According to r2SCAN+rVV10, Hf$_{3}$ZrSe$_{7}$Te in P3m1 has a unit cell dimension a of 3.780 Å, a unit-cell edge length c of 25.20 Å, a ρ of 6.963 g cm⁻³ and an avg. NN distance r$_{NN}$ of 2.690 Å.
According to r2SCAN-L, KCu$_{4}$AsS$_{4}$ in P2$_{1}$ has a unit cell dimension a of 6.520 Å, a lattice parameter b of 6.413 Å, a unit-cell edge length c of 9.601 Å and a crystallographic angle β of 103.02 degrees.
At the HSE06 hybrid DFT level, a sheet of InSiTe3 shows a unit cell dimension a of 7.078 Å, an avg. NN distance r$_{NN}$ of 2.565 Å, an out-of-plane distance between the outermost atoms of 3.763 Å and a mean Te NN distance of 2.505 Å.
At the r2SCAN meta-GGA level, TiS in P$\bar{6}$m2 ((11$\bar{2}$0)-plane biaxial strain: +2.4%) shows a unit cell dimension a of 3.314 Å, a unit-cell edge length c of 3.294 Å, a ρ of 4.322 g cm⁻³, an avg. NN distance r$_{NN}$ of 2.502 Å, a d$_{min}$(Ti–first shell) of 2.502 Å and a longest Ti bond length in the first coordination shell of 2.528 Å. When unstrained TiS (P-6m2) is measured, a = 3.287, c = 3.21 Å (powder). When unstrained TiS (P63/mmc) is measured, the density is 4.46 g/cm³.
At the rVV10 level, ZrNb2ReS8 in P3m1 (-0.8% (0001) biaxial strain) shows a unit cell dimension a of 3.384 Å, a unit-cell edge length c of 24.30 Å, a ρ of 4.958 g cm⁻³, an avg. NN distance r$_{NN}$ of 2.500 Å, a d$_{min}$(Re–first shell) of 2.439 Å and a longest Re bond length in the first coordination shell of 2.440 Å.
According to r2SCAN meta-GGA, the Ca$_\text{Sr}$ defect in Sr$_{2}$Rh$_{3}$Sn in R$\bar{3}$m (1-in-8 replacement) has a unit cell dimension a of 5.776 Å, a unit-cell edge length c of 12.71 Å, a mean distance between the dopant and its 16 nearest neighbours of 3.279 Å and an atomic volume change ΔΩ/Ω$_{0}$ of -0.823 %.
At the HSEsol level, α-MnS in Fm-3m shows a unit cell dimension a of 5.151 Å. Experiment gives MnS (Fm-3m) a = 5.224 Å (face-centred cubic).
According to r2SCAN+D3(BJ), CH$_{3}$N$_{3}$O$_{2}$Se in P$\bar{1}$ has a unit cell dimension a of 5.725 Å, a lattice parameter b of 6.036 Å, a unit-cell edge length c of 7.542 Å, a ρ of 2.400 g cm⁻³, an avg. NN distance r$_{NN}$ of 1.267 Å and a d$_{min}$(N–first shell) of 1.129 Å.
According to r2SCAN meta-GGA, SnSiGe$_{2}$ in Pmm2 (under 3 GPa) has a unit cell dimension a of 4.058 Å, a lattice parameter b of 4.077 Å, a unit-cell edge length c of 5.784 Å, a ρ of 5.068 g cm⁻³, an avg. NN distance r$_{NN}$ of 2.457 Å and a d$_{min}$(Si–first shell) of 2.416 Å.
At the r2SCAN meta-GGA level, HfPdCu in I4mm ((110)-plane biaxial strain: -1%) shows a unit cell dimension a of 3.372 Å, a unit-cell edge length c of 8.276 Å, a ρ of 12.30 g cm⁻³, an avg. NN distance r$_{NN}$ of 2.735 Å, a d$_{min}$(Hf–first shell) of 2.739 Å and a longest Hf bond length in the first coordination shell of 2.775 Å.
At the r2SCAN+D3(BJ) level, Pt5S4Se6 in P3m1 shows a unit cell dimension a of 3.657 Å and a unit-cell edge length c of 25.88 Å.
At the GGA-PBEsol level, A15 V3Ge in Pm-3n shows a unit cell dimension a of 4.705 Å. Experimentally, it has a = 4.77 Å (A15).